CsYCdSe3 (Cmcm), on the r2SCAN+rVV10 structure by r²SCAN+rVV10 with independent particles and HSE06's gap, where absorption reaches 1 per μm => computed optical gap 3.22 eV; vs experiment: optical gap 2.54 eV (for light along the 11.1 Å axis, at an unstated temperature, by optical absorption, on a single crystal)